Simulation summary

[BLYP] MnCo₃ (space group No. 123): magnetic moment = 2.0 μB per atom; vs lab value: Co0.75Mn0.25 (alloy, Fm-3m): saturation moment per atom = 0.5 μB (magnetisation)